Calculated properties

Q: What does a learned potential, harmonic, on a structure that the potential relaxed and DFT didn't give for KMg4B3O9 in P2/c?
A: The ω_upper/ω_lower of the lowest phonon gap (MLIP, 1 if none) is 1.04, the zero-point energy from a machine-learned potential is 96.5 meV atom⁻¹ and the harmonic lattice entropy at 298 K from ML force field phonons is 282 J/(mol K).

Q: What does r2SCAN, harmonic give for LiRh2Sb in Fm-3m (element: Sb)?
A: The ratio of the frequencies just above and just below the lowest phonon gap in r2SCAN (1 for a gapless spectrum) is 1.81, the zero-point energy (r2SCAN) is 39.2 meV atom⁻¹, the vibrational entropy S_vib at 298 K (r2SCAN) is 116.0 J/(mol K), the Cv (r2SCAN, harmonic, T = 298 K) is 90.0 J/(mol K), the average vibrational frequency of Sb (r2SCAN) is 162 cm^-1 and the r2SCAN rms vibrational amplitude of Sb per Cartesian direction at 298 K is 0.063 Å.

Task: estimate the PET-OMAD-S (machine-learned potential) result for BaSr2Al3Si3H3 in R3.
Answer: αV/3 (300 K) 14.89 ppm/K, mode-averaged Grüneisen parameter at T = 300 K 1.313, CP(T = 300 K) 224.5 J/(mol K) and entropy (298.15 K) 277.9 J/(mol K)

Task: estimate the PET-OMat, quasi-harmonic to first order, at constant pressure (on a structure that the potential relaxed and DFT didn't) result for hafnium osmium antimonide (Hf₆OsSb₂) in No. 189.
Answer: Cp at 300 K (MLIP) 219.6 J/(mol K)

As measured, LaNiO3 (R-3c) has a band gap of 0 eV (a metal, no gap) and a Sommerfeld coefficient of 11.7 mJ/(mol K²) (on a single crystal).
Task: estimate the PBEsol+DMFT at 600 K, paramagnetic result for cubic LaNiO₃ (double counting: following, kelvin: 600).
Answer: DMFT bandgap Eg in the PM phase 0.0 eV, DMFT mass renormalization 2.5, γ per formula unit (DMFT) 7.3 mJ/(mol K²), largest screened local moment along one axis from paramagnetic DMFT 0.5 Bohr magnetons and largest DMFT instantaneous on-site magnetic moment (z component) 1.32 Bohr magnetons

Q: What does PBEsol, harmonic give for hafnium tin boride (Hf₆Sn₂B) in No. 189 (element: Sn)?
A: The edge ratio ν_high/ν_low of the lowest-frequency vibrational band gap calculated with PBEsol (1 if no gap opens) is 1.78, the phonon zero-point energy (ZPE) with the PBEsol functional is 29.9 meV atom⁻¹, the harmonic lattice entropy at 298 K from PBEsol phonons is 322.2 J/(mol K), the normalized first moment of the Sn partial phonon DOS (PBEsol) is 151 cm^-1, the tin mean force constant ⟨F⟩ calculated with PBEsol is 172 N/m and the one-dimensional root mean square displacement of tin atoms at 0 K (PBEsol) is 0.0328 Å.

Task: estimate the PBEsol result for lutetium hafnium boride (LuHf₂B₆) in No. 166.
Answer: αV/3 (300 K) 5.046 ppm/K, mode-averaged Grüneisen parameter at T = 300 K 1.330, CP(T = 300 K) 149.13 J/(mol K) and entropy (298.15 K) 130.59 J/(mol K)

As measured, RuTe2 (Pa-3) has a heat capacity of 72.42 J/(mol K) (powder, 298.15 K, adiabatic calorimetry) and a standard entropy of 94.95 J/(mol K) (powder, 298.15 K, adiabatic calorimetry).
Task: estimate the PBEsol result for ruthenium telluride (RuTe₂) in No. 205.
Answer: lowest zone-center optical phonon frequency (negative if imaginary) 100.9 cm^-1, αV/3 (300 K) 6.989 ppm/K, mode-averaged Grüneisen parameter at T = 300 K 1.521, CP(T = 300 K) 71.25 J/(mol K) and entropy (298.15 K) 96.48 J/(mol K)

Task: estimate the r2SCAN+rVV10, harmonic result for cesium cerium bromide (Cs₂CeBr₆) in No. 225 (element: Cs).
Answer: ratio of the frequencies just above and just below the lowest phonon gap in r2SCAN (1 for a gapless spectrum) 1.1, zero-point energy (r2SCAN) 15.7 meV atom⁻¹, vibrational entropy S_vib at 298 K (r2SCAN) 474.3 J/(mol K), average vibrational frequency of Cs (r2SCAN) 46 cm^-1, mean force constant of Cs (r2SCAN) 18 N/m and r2SCAN rms vibrational amplitude of Cs per Cartesian direction at 0 K 0.0548 Å

Task: estimate the PBEsol result for cadmium mercury telluride (CdHgTe₂) in No. 160.
Answer: lowest zone-center optical phonon frequency (negative if imaginary) 24.44 cm^-1, αV/3 (300 K) 6.001 ppm/K, mode-averaged Grüneisen parameter at T = 300 K 0.636, CP(T = 300 K) 98.04 J/(mol K) and entropy (298.15 K) 200.04 J/(mol K)

Task: estimate the a learned potential, harmonic, on a structure that the potential relaxed and DFT didn't result for intermetallic YHgBi in No. 129.
Answer: ω_upper/ω_lower of the lowest phonon gap (MLIP, 1 if none) 1, zero-point energy from a machine-learned potential 15.1 meV atom⁻¹ and harmonic lattice entropy at 298 K from ML force field phonons 157.5 J/(mol K)

Task: estimate the PBEsol result for inverse perovskite InNTi₃ (remark: doubtful: differences from other cells or methods may come from unequal k-meshes, smearings or other settings).
Answer: CP(T = 300 K) 107.40 J/(mol K) and entropy (298.15 K) 126.15 J/(mol K)

Task: estimate the PBEsol result for LuO₈P₂Sc in No. 119.
Answer: relative permittivity εr (electronic contribution, averaged over directions) 3.631, αV/3 (300 K) 5.110 ppm/K, α⊥c(300 K) 4.772 ppm/K, αc at 300 K 5.787 ppm/K, mode-averaged Grüneisen parameter at T = 300 K 0.946 and CP(T = 300 K) 200.2 J/(mol K)

Q: What does PET-OMAD, quasi-harmonic to first order, at constant pressure (on a structure that the potential relaxed and DFT didn't) give for hafnium oxide (HfO) in No. 189?
A: The Cp at 300 K (MLIP) is 41.8 J/(mol K).

Task: estimate the PBEsol result for PbFCl-type CaClF.
Answer: lowest zone-center optical phonon frequency (negative if imaginary) 139.9 cm^-1, αV/3 (300 K) 23.38 ppm/K, mode-averaged Grüneisen parameter at T = 300 K 1.795, CP(T = 300 K) 70.86 J/(mol K) and entropy (298.15 K) 84.00 J/(mol K)

Q: What does PBEsol, quasi-harmonic to first order, at constant pressure, with the electrons' part, if any give for aluminum rhodium oxide (Al₃RhO₆) in No. 146?
A: The heat capacity at constant pressure at 300 K by PBEsol is 170 J/(mol K).

Q: What does r2SCAN, harmonic give for barium platinum iridium nitride (Ba₂PtIrN₂) in No. 123?
A: The ratio of the frequencies just above and just below the lowest phonon gap in r2SCAN (1 for a gapless spectrum) is 1.23, the zero-point energy (r2SCAN) is 46.8 meV atom⁻¹ and the vibrational entropy S_vib at 298 K (r2SCAN) is 202.2 J/(mol K).

Task: estimate the r2SCAN, harmonic result for cesium potassium antimonide (Cs₂KSb) in No. 216 (element: K).
Answer: ratio of the frequencies just above and just below the lowest phonon gap in r2SCAN (1 for a gapless spectrum) 1.11, zero-point energy (r2SCAN) 11.4 meV atom⁻¹, vibrational entropy S_vib at 298 K (r2SCAN) 235.6 J/(mol K), average vibrational frequency of K (r2SCAN) 85 cm^-1 and mean force constant of K (r2SCAN) 18 N/m

In experiments on CsF (Fm-3m), the standard entropy is 92.8 J/(mol K) (298.15 K, evaluated compilation).
Task: estimate the self-consistent phonons (a learned potential corrected by r2SCAN+rVV10, on DFT's structure as the potential relaxed it when warm) result for NaCl-type CsF.
Answer: SCPH stabilisation temperature with a machine-learned force field corrected to the r2SCAN level 0.0 K, lowest cell-doubling ω_static (SCPH, 300 K, r2SCAN-corrected MLP) 39 cm^-1, static SCPH frequency of the lowest zone-center optical mode at 300 K using an r2SCAN-corrected MLIP 124 cm^-1, static frequency of the lowest zone-center optical phonon, if polar, at 300 K (SCPH, r2SCAN-corrected potential) 124 cm^-1, minimum static SCPH frequency in the supercell at 300 K with a machine-learned potential corrected to r2SCAN 24 cm^-1 and vibrational entropy at 300 K by SCPH in a potential corrected to r2SCAN 89.2 J/(mol K)

Experimentally, Ni3Sn (β') has a standard entropy of 131.4 J/(mol K) (298 K). Experimentally, Ni3Sn (β) has a heat capacity of 99.6 J/(mol K) (298.15 K).
Q: What does PET-OMAD-S (machine-learned potential) give for L12 Ni₃Sn in No. 221?
A: The lowest zone-center optical phonon frequency (negative if imaginary) is 146.7 cm^-1, the αV/3 (300 K) is 11.36 ppm/K, the mode-averaged Grüneisen parameter at T = 300 K is 1.894, the CP(T = 300 K) is 95.44 J/(mol K) and the entropy (298.15 K) is 123.72 J/(mol K).

Q: What does PBEsol, harmonic give for IrSnAs in F-43m (element: Sn)?
A: The edge ratio ν_high/ν_low of the lowest-frequency vibrational band gap calculated with PBEsol (1 if no gap opens) is 1.04, the phonon zero-point energy (ZPE) with the PBEsol functional is 24.2 meV atom⁻¹, the harmonic lattice entropy at 298 K from PBEsol phonons is 118.5 J/(mol K), the harmonic Cv(298 K) from PBEsol is 72.0 J/(mol K), the normalized first moment of the Sn partial phonon DOS (PBEsol) is 143 cm^-1 and the one-dimensional root mean square displacement of tin atoms at 298 K (PBEsol) is 0.090 Å.

Q: What does PBEsol, harmonic, at constant volume give for intermetallic Ra₃Ba in No. 194?
A: The harmonic Cv(298 K) from PBEsol is 99.2 J/(mol K).

Task: estimate the PBEsol result for GaInP2 in P3m1.
Answer: lowest zone-center optical phonon frequency (negative if imaginary) 59.98 cm^-1, αV/3 (300 K) 4.615 ppm/K, α⊥c(300 K) 4.812 ppm/K, αc at 300 K 4.223 ppm/K, mode-averaged Grüneisen parameter at T = 300 K 0.617 and CP(T = 300 K) 89.40 J/(mol K)

Task: estimate the PET-OMAD-S (machine-learned potential) result for Al₃As₂P in No. 156.
Answer: entropy (298.15 K) 157.32 J/(mol K)

Q: What does PBEsol, quasi-harmonic to first order, at constant pressure, with the electrons' part, if any give for zinc gallium aluminum antimonide (ZnGaAl₂Sb₄) in No. 121?
A: The heat capacity at constant pressure at 300 K by PBEsol is 190.4 J/(mol K).

Q: What does PBEsol, harmonic give for intermetallic ZrZnIn₂ in No. 123 (element: Zr)?
A: The edge ratio ν_high/ν_low of the lowest-frequency vibrational band gap calculated with PBEsol (1 if no gap opens) is 1, the phonon zero-point energy (ZPE) with the PBEsol functional is 24.0 meV atom⁻¹, the harmonic lattice entropy at 298 K from PBEsol phonons is 154.4 J/(mol K), the normalized first moment of the Zr partial phonon DOS (PBEsol) is 159 cm^-1, the zirconium mean force constant ⟨F⟩ calculated with PBEsol is 147 N/m and the one-dimensional root mean square displacement of zirconium atoms at 0 K (PBEsol) is 0.0362 Å.

Task: estimate the PET-MAD corrected by r2SCAN, by thermodynamic integration result for scandium molybdenum silicide (Sc₂Mo₃Si₄) in No. 62.
Answer: latent heat of melting from a potential corrected by density functional theory 468.0 kJ/mol, ΔV_fus/V (interatomic potential with DFT correction) 10.0 % and melting point 2360 K

Task: estimate the PBEsol, quasi-harmonic to first order, at constant pressure, with the electrons' part, if any result for lithium lutetium yttrium oxide (Li₂LuYO₄) in No. 11.
Answer: heat capacity at constant pressure at 300 K by PBEsol 160.0 J/(mol K)

Q: What does PBEsol give for intermetallic NaMg₅ in No. 189?
A: The αV/3 (300 K) is 26.79 ppm/K, the mode-averaged Grüneisen parameter at T = 300 K is 1.449, the CP(T = 300 K) is 148.74 J/(mol K) and the entropy (298.15 K) is 202.26 J/(mol K).

Q: What does PBEsol give for L21 AlNbNi₂?
A: The lowest zone-center optical phonon frequency (negative if imaginary) is 116.0 cm^-1, the αV/3 (300 K) is 11.30 ppm/K, the mode-averaged Grüneisen parameter at T = 300 K is 2.237, the CP(T = 300 K) is 96.64 J/(mol K) and the entropy (298.15 K) is 136.32 J/(mol K).

Task: estimate the PBEsol, harmonic result for calcium zirconium arsenide (CaZr₃As₄) in No. 221 (element: Zr).
Answer: edge ratio ν_high/ν_low of the lowest-frequency vibrational band gap calculated with PBEsol (1 if no gap opens) 1.19, phonon zero-point energy (ZPE) with the PBEsol functional 31.2 meV atom⁻¹, harmonic lattice entropy at 298 K from PBEsol phonons 265.6 J/(mol K), normalized first moment of the Zr partial phonon DOS (PBEsol) 129 cm^-1, zirconium mean force constant ⟨F⟩ calculated with PBEsol 101 N/m and one-dimensional root mean square displacement of zirconium atoms at 0 K (PBEsol) 0.0406 Å

Q: What does PET-OMAD-S (machine-learned potential) give for Zr3NbC4 in Pm-3m?
A: The αV/3 (300 K) is 6.859 ppm/K, the mode-averaged Grüneisen parameter at T = 300 K is 1.833, the CP(T = 300 K) is 151.92 J/(mol K) and the entropy (298.15 K) is 135.76 J/(mol K).